{"formula": "Mg13Co", "sg": "C2/m", "xc": "r²SCAN", "closest Mg–Co contact distance [Å]": 2.81, "NN Mg–Mg separation [Å]": 2.92}
{"formula": "orthorhombic Sc₄O₄S₃", "sg": "Amm2, No. 38", "xc": "r²SCAN", "m_e* [m_0]": 0.40}
{"formula": "(101̄1)-oriented trigonal IrGe₄ surface", "sg": "P3₁21, No. 152", "case": "Ge termination above 2 Ge and, on the other side, 4 Ge termination above Ge", "xc": "r²SCAN", "γ_avg [J/m^2]": 0.94, "mean tensile surface stress averaged over in-plane directions [N/m]": 1.3}
{"formula": "rhombohedral CuCPS", "sg": "R3m, No. 160", "xc": "mBEEF", "orientationally averaged effective hole mass (harmonic average) [m_0]": 0.578}
{"formula": "cubic GaAuGe", "sg": "F4̄3m, No. 216", "xc": "HSE06", "theoretical energy band gap [eV]": 0.0}
{"formula": "tetragonal Be₅Te₃Se₂", "sg": "I4̄m2, No. 119", "case": "V_Te center, Wyckoff position 4f (0, 0.5, 0.64)", "xc": "r²SCAN with HSE06 band edges", "free-to-bound emission linewidth at 300 K (electron capture in charge state +1) [eV]": 0.43}
{"formula": "CaBi2MnO6", "sg": "R3", "case": "at 300 K", "xc": "r²SCAN+U", "force from third-order IFCs as % of that from second-order IFCs at classical thermal displacements": 14, "% of heat-carrying phonon scattering from 4ph processes": 15, "off-diagonal contribution to lattice thermal conductivity in percent": 31}
{"formula": "orthorhombic VTa₅", "sg": "Cmmm, No. 65", "case": "biaxial ε_∥ = +1.5%, (010) plane", "xc": "WC", "electronic DOS in a window of about ±0.2 eV centered on the Fermi energy [states/eV per atom]": 1.502}
{"formula": "orthorhombic ZnGdCsSe₃", "sg": "Cmcm, No. 63", "xc": "r²SCAN+rVV10", "max. phonon frequency [cm^-1]": 240, "frequency of the uppermost LO branch as q → 0 [cm^-1]": 240, "centroid of the phonon DOS [cm^-1]": 119, "θ_D (from mean phonon frequency) [K]": 228, "widest phononic band gap [cm^-1]": 10, "zero-point energy correction [meV atom⁻¹]": 22.1}
{"formula": "a-Al–O (40 at.% Al and 60 at.% O)", "case": "Ptᵢ center, site-averaged", "xc": "HSE06", "remark": "this method failed its lab check; a learned potential made the glass", "transition level ε(0/1-) measured from the VBM [eV]": 4.80, "transition level ε(0/1-) measured down from the CBM [eV]": 0.67, "transition level ε(2+/0) measured from the VBM [eV]": 2.23, "transition level ε(2+/0) measured down from the CBM [eV]": 3.23}
{"formula": "Nb2Au", "sg": "Fmmm", "xc": "PET-OMat-S (machine-learned potential)", "bulk modulus [GPa]": 163}
{"formula": "tetragonal ZnMg₃O₄", "sg": "P4/mmm, No. 123", "case": "p-type transport", "xc": "r²SCAN with spin–orbit coupling", "absolute Seebeck coefficient S(T = 600 K) at doping level N = 1e+18 cm⁻³ [μV/K]": 667, "absolute Seebeck coefficient S(T = 600 K) at doping level N = 1e+19 cm⁻³ [μV/K]": 469, "absolute Seebeck coefficient S(T = 600 K) at doping level N = 1e+20 cm⁻³ [μV/K]": 271, "absolute Seebeck coefficient S(T = 600 K) at doping level N = 1e+21 cm⁻³ [μV/K]": 82}
{"formula": "CrB2O6", "sg": "Ibam", "xc": "r²SCAN", "electric field gradient V_zz at Cr [×10²¹ V/m²]": 3.84, "EFG asymmetry parameter η at the Cr site": 0.03, "abs(C_Q) for Cr [MHz]": 13.9, "max. NQR freq. (Cr) [MHz]": 6.96, "electric field gradient V_zz at B [×10²¹ V/m²]": -1.42, "EFG asymmetry parameter η at the B site": 0.50}
{"formula": "hexagonal Ni₆Ge₂As", "sg": "P6̄2m, No. 189", "xc": "r²SCAN", "maximum ρλ over the transport axes [×10⁻¹⁶ Ω m²]": 23.6}
{"formula": "SrCa4Mg2", "sg": "Cmmm", "xc": "r²SCAN", "unscreened Drude ħω_p [eV]": 3.49, "minimum unscreened plasma energy over polarizations [eV]": 2.98, "position of the lowest plasmon resonance [eV]": 4.18, "width of the transparent region above the plasmon frequency [eV]": 0.00, "−Re(ε)/Im(ε) at a wavelength of 633 nm": 2.2, "opaque-surface solar absorptance α_sol [%]": 23}
{"formula": "orthorhombic calcium peroxide (CaO₂)", "sg": "Pna2₁, No. 33", "case": "temp. 300 K", "xc": "r²SCAN", "force from third-order IFCs as % of that from second-order IFCs at classical thermal displacements": 24, "% of heat-carrying phonon scattering from 4ph processes": 8, "off-diagonal contribution to lattice thermal conductivity in percent": 5}
{"formula": "tetragonal GaPtNi₂", "sg": "P4/mmm, No. 123", "xc": "r²SCAN", "abs(C_Q) for Ga [MHz]": 7.72, "max. NQR freq. (Ga) [MHz]": 3.86}
{"formula": "(101̄0)-oriented langasite-type STGS surface", "case": "O termination above Sr", "xc": "r²SCAN", "offset of occupied surface levels above the VB edge [eV]": 1.13, "scalar surface stress ½ Tr f (positive if tensile) [N/m]": -0.8}
{"formula": "orthorhombic ZnCdAsI", "sg": "Pna2₁, No. 33", "case": "Li_Zn center", "xc": "the study of a defect (r²SCAN+rVV10, against HSE06's band edges, with one trapped carrier's self-interaction removed)", "dopant formation energy at mid-gap [eV]": 1.09}
{"formula": "monoclinic Sb₂AsS₂", "sg": "C2/m, No. 12", "case": "biaxial ε_∥ = +3%, (100) plane", "xc": "rVV10", "cell volume per atom [Å^3/atom]": 27, "expt.": "unstrained Sb2AsS2 (C2/m): volume 24.04 Å³/atom (diffraction)"}
{"formula": "orthorhombic gallium monoxide (GaO)", "sg": "Immm, No. 71", "xc": "r²SCAN", "ΔE_hull [meV atom⁻¹]": 73, "atomization energy per atom [eV/atom]": 4.54, "mass density [g/cc]": 5.32}
{"formula": "trigonal Cr₂₄KS₃₆", "sg": "P3̄m1, No. 164", "xc": "r²SCAN", "mass density [g/cc]": 3.24, "decomposition energy ΔE_d (compound minus competing phases) [meV atom⁻¹]": 47, "atomization energy per atom [eV/atom]": 4.15, "total DOS at the Fermi energy [per eV per atom]": 0.12}
{"formula": "Ni₃Mg₂Si Laves phase", "xc": "r²SCAN", "unscreened plasma frequency [eV]": 3.8, "rms Fermi velocity [×10⁶ m/s]": 0.43, "electron–phonon coupling-weighted log-average phonon energy ħω_log [meV]": 23, "ħω̄_2 [meV]": 27, "electron-phonon coupling constant λ times mean square phonon energy [meV²]": 110, "λ-weighted median phonon energy [meV]": 22}
{"formula": "monoclinic BaTe₂F₁₀", "sg": "C2/c, No. 15", "case": "p-type transport", "xc": "r²SCAN with spin–orbit coupling", "absolute Seebeck coefficient S(T = 900 K) at doping level N = 1e+18 cm⁻³ [μV/K]": 818, "absolute Seebeck coefficient S(T = 900 K) at doping level N = 1e+19 cm⁻³ [μV/K]": 619, "absolute Seebeck coefficient S(T = 900 K) at doping level N = 1e+20 cm⁻³ [μV/K]": 420, "absolute Seebeck coefficient S(T = 900 K) at doping level N = 1e+21 cm⁻³ [μV/K]": 220}